Simulation summary

1. Al2 Cu5 (#66): r2SCAN wavelength of the reflectance dip 420 nm, reflectance R(λ_dip) 44 %
2. SrxPb1−xHfO3 (x = 0.5)/SrZrxHf1−xO3 (x = 0.5) heterostructure, coherently strained to (001)-oriented SrZr0.5Hf0.5O3: a dielectric-dependent hybrid + spin-orbit coupling valence band offset Ev(Sr0.5Pb0.5HfO3) − Ev(SrZr0.5Hf0.5O3) 1.216 eV, calculated Eg(Sr0.5Pb0.5HfO3) 4.270 eV, calculated Eg(SrZr0.5Hf0.5O3) 6.167 eV
3. gamma-TaNO, -3% axial strain in the [001] direction: PBEsol calculated bandgap 2.24 eV; vs experiment: unstrained TaNO (C2/m): band gap = 2.03 eV (powder, optical)
4. Pt2 Si2 Sm1 (#129), (100) slab, top layer Pt2 Si2 Sm1, then Pt2 Si2 Sm1: r2SCAN direction-averaged surface stress (tensile positive) 2.6 N/m
5. non-crystalline Si4N2O5, boron-for-silicon substitution, site-averaged: HSE06 (remark: this method missed its lab check in oxides; a learned potential made the glass; HSE06 spreads holes too much in silica; only 3 of 6 sites gave a value) vertical (Franck–Condon) -1 → 0 transition level above the VBM 0.71 eV, unrelaxed charge transition level, energy below E_CBM, -1 → 0 in the -1 geometry 4.86 eV
6. Er1 Se2 Tl1 (#166): r2SCAN+rVV10 enthalpy of formation -1.60 eV atom⁻¹
7. Cl6 Cs2 K1 Sb1 (#14): r2SCAN+rVV10 Cs 5p electron count per atom (filled states) 6.0, band center ε_5p − E_VBM of occupied Cs states -7.02 eV, K 3p electron count per atom (filled states) 6.0, band center ε_3p − E_VBM of occupied K states -12.16 eV, Sb 5s electron count per atom (filled states) 2.0, band center ε_5s − E_VBM of occupied Sb states -6.86 eV
8. FeB-type MnB (Pnma): B3LYP V/N 8.7 Å³ per atom; vs experiment: volume = 8.59 Å³/atom (300 K, diffraction)